Calculated properties

crystal	symmetry	method	remark	ΔEf [eV per atom]	experimental value
orthorhombic ThTe5	Cmcm	rev-vdW-DF2	-	-0.56	-
trigonal Cr2TiCN2	P3m1	GGA-PBEsol	-	-0.70	-
AgCd2InS4	Pmn21	r2SCAN+rVV10	-	-0.67	-
Fe5Ge2Si	Fmmm	HSE06 hybrid DFT	not the ground state; doubtful: it includes the strain energy of another functional's geometry	0.43	-
Sn2GeSi	P-6m2	DFT-LDA	-	0.09	-
monoclinic AuScCaSe3	P21/m	PET-OMAD-S (machine-learned potential)	-	-1.37	-
tetragonal Al7ZnBa2	P-4m2	GGA-PBEsol	-	-0.25	-
orthorhombic PtNd	Pnma	r2SCAN meta-GGA	-	-1.25	formation enthalpy -1.082 eV/atom (direct synthesis calorimetry at 1477 K)
monoclinic Cr2WTaC4	C2/m	r2SCAN meta-GGA	doubtful	-0.15	-
Ba6AsS2I3	C2/m	r2SCAN+rVV10	-	-1.96	-
tetragonal Pt3Nb	I4/mmm	HSE06 hybrid DFT	-	-0.81	-
tetragonal Ti2ZrSi2	P4/mbm	HSE06 hybrid DFT	-	-0.81	-
FeRh6Pd	Pmm2	HSE06 hybrid DFT	not the ground state; doubtful: it includes the strain energy of another functional's geometry	-0.10	-
tetragonal AlGa4RhY	P4/mmm	r2SCAN meta-GGA	-	-0.60	-
monoclinic WO3 (tungstia)	P21/c	r2SCAN meta-GGA	-	-2.31	WO3 (yellow, P21/c): formation enthalpy -840 kJ/mol (298 K)
ScMoSbO6	P-1	r2SCAN+rVV10	-	-2.43	-